Simulation summary

When Mg at the Al position in orthorhombic Ga2AlN3 (Imm2, orthorhombic) is calculated with r²SCAN with HSE06 band edges (remark: further charges may be stable), the number of unpaired electrons per defect of charge 0 is 1 and the number of unpaired electrons per defect of charge -1 is 0.00.
We ran r²SCAN+rVV10 on monoclinic C12H14CdCl2N2 (P21/c, monoclinic) and found that its Bader partial charge averaged over N sites is -1.33 e, its Bader partial charge averaged over H sites is 0.06 e, its Bader partial charge averaged over Cd sites is 1.23 e, its Bader partial charge averaged over C sites is 0.16 e and its Bader partial charge averaged over Cl sites is -0.69 e.
We ran r2SCAN on orthorhombic Sr3AsP (Pmmn, orthorhombic) and found that its average volume per atom is 32 A^3/atom.
We ran r²SCAN+rVV10 on the (201) face of tetragonal vanadyl molybdate (P4/n, tetragonal) (O termination above O (out of VO2), VO (out of VO2) and O) and found that its outward relaxation of surface O atoms relative to the slab center is -0.20 angstrom.
When orthorhombic Ag2HgSeBr2 (Cmc21, orthorhombic) is calculated with r²SCAN+rVV10, the energy separation ΔE to the next valence band is 0.19 eV.
We ran PET-MAD-S 1.6 (machine-learned potential) on a sheet of Pt3S2Te2Se2 and found that its ΔHf is -0.4 eV atom⁻¹.
We ran r²SCAN+rVV10 on monoclinic CdSb2Se4 (C2/m, monoclinic) and found that its CBM effective mass is 0.22 m0.
When tetragonal CuAu5 (P4/mmm, tetragonal) is calculated with r2SCAN, the resistivity–mean free path product along the worst axis is 9.32 ×10⁻¹⁶ Ω m².
When rhombohedral NiTiO3 (10-11) on zircon-type NbBO4 (110) is calculated with r²SCAN+rVV10, the W_sep is 1.86 J m⁻² and the closest atomic contact across the interface is 1.94 angstrom.
When an O vacancy in rhombohedral Al3O3N (R-3m, rhombohedral) is calculated with r²SCAN with HSE06 band edges, the zero-phonon line for electron capture in charge state +1 is 3.27 eV, the ⟨ħω⟩ (e⁻ capture, initial q = +1) is 71 meV and the luminescence peak if a centre of charge +1 captures an electron radiatively is 2.03 eV.
When TlGaSe2 (I-4m2) is calculated with a learned potential, harmonic, on a structure that the potential relaxed and DFT didn't, the frequency of the softest zone-centre optic mode with a machine-learning interatomic potential (negative when imaginary) is 45 cm⁻¹, the highest Γ-point phonon frequency without LO-TO splitting (machine-learning potential) is 269 cm⁻¹, the lowest vibrational wavenumber among modes that double the unit cell (machine-learned force field, negative when imaginary) is 27 cm⁻¹, the wavenumber of the largest imaginary mode from a machine-learned force field (written as negative, 0 if absent) is 0 cm⁻¹, the maximum phonon frequency (machine-learning potential) is 299 cm⁻¹ and the average phonon frequency from a machine-learning interatomic potential is 122 cm⁻¹.
We ran r2SCAN on Se on the shared Ge/Si sublattice at the interface of Ti5Si3(0001) with Si0.5Ge0.5(111) (incorporated dose: 0.63x10^14 at/cm2) (remark: another sort of site lies lower; the contact is strongly strained; an idealized interface; this method failed its lab check) and found that its energy of segregation to the interface from within Si0.5Ge0.5 is -2.66 eV and its energy of segregation to the interface from within Ti5Si3 is -0.74 eV.
When Sn2O3 (R-3) is calculated with r2SCAN, the calculated density is 5.34 g/cc, the ΔE vs. competing phases is 58 meV atom⁻¹ and the atomisation energy per atom is 4.59 eV atom⁻¹.
We ran r²SCAN+U on triclinic Sc7V9O24 (P1, triclinic) and found that its electron density-of-states effective mass is 9.0 m0, its Nc at 300 K is 6.7e+20 per cm³, its gap to the next-higher conduction band in the same spin channel is 0.01 eV, its spin splitting between the conduction band edges is 0.93 eV, its hole mass is 22 m0 and its mdh* is 10 m0.
When Nb at the Co position in C15 TaCo2 (Fd-3m, cubic) (substitution level 1/16) is calculated with PBEsol, the density of states within about 0.4 eV of the Fermi energy is 1.347 states/eV per atom, the net spin magnetisation per cell is 0.003 Bohr magnetons, the highest spin moment of any atom is 0.000 Bohr magnetons and the spin polarization near EF is -8.97 %.
When triclinic ordered GeSe0.875S0.125 (P-1, triclinic) is calculated with r²SCAN + spin-orbit coupling (remark: The undoped crystal's own electrons and holes change the coefficient by 10 μV/K or more up to 10¹⁸ per cm³ at 900 K, and the second set's often at heavier doping and lower temperature too. Those values hang on the gap, and on giving electrons and holes the same relaxation time. r2SCAN usually makes a gap too narrow. HSE06 gives these bands a gap of 1.39 eV), the thermoelectric power of the undoped crystal along its lowest-resistivity direction at 600 K is -676 uV/K, the thermoelectric power of the undoped crystal along its lowest-resistivity direction at 900 K is -434 uV/K, the zero-doping Seebeck coefficient at 600 K in the second most conductive principal direction is -366 uV/K, the zero-doping Seebeck coefficient at 900 K in the second most conductive principal direction is -297 uV/K, the zero-doping Seebeck coefficient at 600 K in the third most conductive principal direction is -297 uV/K and the zero-doping Seebeck coefficient at 900 K in the third most conductive principal direction is -215 uV/K.
In experiments on InAs (F-43m), the highest zone-centre phonon is 216.3 cm⁻¹ (Raman line scan). When indium monoarsenide is calculated with PBE (remark: without LO-TO splitting), the highest Γ-point phonon frequency is 199 cm⁻¹.
When PtNi3Si2 (P4mm) is calculated with MACE-MPA-0 (machine-learned potential), the average volume per atom is 12 A^3/atom.
We ran r²SCAN+rVV10 on tetragonal La5GaSe8 (I-4, tetragonal) and found that its avg. on-site spring constant k of La is 104 N/m, its avg. on-site spring constant k of Ga is 17 N/m and its avg. on-site spring constant k of Se is 82 N/m.
When tetragonal Ra2FeNpO6 (I4/mmm, tetragonal) is calculated with r²SCAN+U, the electron eff. mass (ab plane) is 7.2 m0 and the electron effective mass along the c axis is 5.8 m0.
We ran r2SCAN on monoclinic PbGdAgS3 (C2/m, monoclinic) and found that its average QTAIM atomic volume of Ag is 20.2 Å³, its average QTAIM atomic volume of Pb is 24.2 Å³, its average QTAIM atomic volume of Gd is 16.5 Å³ and its average QTAIM atomic volume of S is 26.6 Å³.
Experiment gives YVO4 (I41/amd) a density of 4.22 g/cm³ (298 K). When wakefieldite (yttrium vanadate) is calculated with r2SCAN, the energy above the convex hull is 0.0 meV atom⁻¹, the atomisation energy per atom is 6.65 eV atom⁻¹ and the calculated density is 4.24 g/cc.
We ran r2SCAN on tetragonal Sr2Mg3Zn4Al (P-4m2, tetragonal) and found that its CIE 1976 lightness is 82, its CIELAB a* (+ red, − green) is 8, its CIELAB b* is 4 and its C* (CIELAB color) is 9.
We ran r2SCAN on monoclinic Zn5GaAl6 (C2/m, monoclinic) and found that its Bader partial charge averaged over Zn sites is -0.39 e, its Bader partial charge averaged over Ga sites is -0.63 e and its Bader partial charge averaged over Al sites is 0.43 e.